Simulation summary

With HSE, we obtain for orthorhombic strontium magnesium tungsten nitride (Sr2MgWN4) (space group Pmmn) a theoretical least direct gap of 2.69 eV, a theoretical band gap with spin-orbit coupling of 2.69 eV and a theoretical least direct gap with spin-orbit coupling of 2.69 eV.
In experiments on Cs3Sb (Fm-3m), the band gap is 1.6 eV (DO3). In experiments on Cs3Sb (alloy, Fd-3m), the band gap is 1.6 eV (300 K). With HSE, we obtain for cubic Cs3Sb a theoretical least direct gap of 1.76 eV, a theoretical band gap with spin-orbit coupling of 1.37 eV and a theoretical least direct gap with spin-orbit coupling of 1.64 eV.
With HSE, we obtain for Rb3AgSe4 (space group Immm) a theoretical least direct gap of 1.53 eV, a theoretical band gap with spin-orbit coupling of 0.36 eV and a theoretical least direct gap with spin-orbit coupling of 1.52 eV.
With HSE, we obtain for InAlSe2 (space group I4/mcm) a theoretical least direct gap of 0.32 eV and a theoretical band gap with spin-orbit coupling of 0.10 eV.
With HSE, we obtain for monoclinic calcium tin iodide (CaSnI4) (space group C2/m) a theoretical least direct gap of 2.92 eV, a theoretical band gap with spin-orbit coupling of 2.63 eV and a theoretical least direct gap with spin-orbit coupling of 2.75 eV.
With HSE, we obtain for trigonal terbium dysprosium copper oxide (TbDyCu2O4) (space group P-3m1) (remark: 4f levels left out) a theoretical least direct gap of 4.02 eV.
With r2SCAN0, we obtain for hexagonal cesium arsenide (Cs3As) (space group P63cm) a theoretical least direct gap of 1.33 eV.
With HSE, we obtain for UB2O6 (space group C2/c) a theoretical least direct gap of 4.77 eV, a theoretical band gap with spin-orbit coupling of 4.41 eV and a theoretical least direct gap with spin-orbit coupling of 4.42 eV.
With HSE, we obtain for rhombohedral AgV2(PO4)3 (space group R-3c) a theoretical least direct gap of 2.45 eV.
Calculations on Cs2U3RuO12 (space group R-3m) with HSE yield a theoretical least direct gap of 1.91 eV.
When ZnMoO4 (P-1) is measured, the optical gap is 3.96 eV (roughly, as the cut-off of a 2 mm thickness, at an unstated temperature, by optical transmission, on a single crystal). Calculations on ZnMoO4 (space group P-1) with HSEsol yield a theoretical least direct gap of 5.32 eV.
Calculations on monoclinic CsEu(NH2)3 (space group C2/c) with HSE yield a theoretical least direct gap of 0.53 eV.